First-principles data

When PtMgO3 (#161) is calculated with HSE06, the calculated band gap is 2.8 eV.
We ran HSE06 on LiBi3O4Br2 (Amm2) and found that its calculated band gap is 3.3 eV.
We ran HSEsol on AlIn3Sb3P (#156) and found that its calculated band gap is 0.0 eV.
We ran optB86b-vdW on In2ZnCu2Se5 (#8) (using the Cu2CdIn2Se5 cell parameters) and found that its calculated band gap is 0.0 eV.
When Ag2TlRbTe2 (#164) (P-3m1 configuration, 62% heteroatomic pairs) is calculated with HSE06, the calculated band gap is 1.3 eV.
When Al2In3N3Sb2 (#160) is calculated with HSE06, the calculated band gap is 0.0 eV.
When a (10-10)-oriented BiNaK2 surface (#194) (4.9 Å thick film) is calculated with PBEsol (remark: doubtful: the gap is so narrow that the bands may be crossed or inverted), the calculated band gap is 0.1 eV.
We ran r2SCAN+rVV10 on neptunocene (C16H16Np) and found that its calculated band gap is 1.4 eV.
When CsLiZnTe2 (I-4m2) is calculated with LDA, the calculated band gap is 1.3 eV.
When Cu2YSb (#194) is calculated with HSE06, the calculated band gap is 0.0 eV.
When α-cristobalite GeO2 (P41212) is calculated with r2SCAN, the calculated band gap is 4.2 eV. As measured, GeO2 (rutile, P42/mnm) has an optical gap of 5.35 eV (direct-allowed transition).
We ran r2SCAN+rVV10 on ZnI2O6 (#4) and found that its calculated band gap is 3.6 eV. In the lab, it shows a band gap of 3.9 eV (powder, optical absorption edge).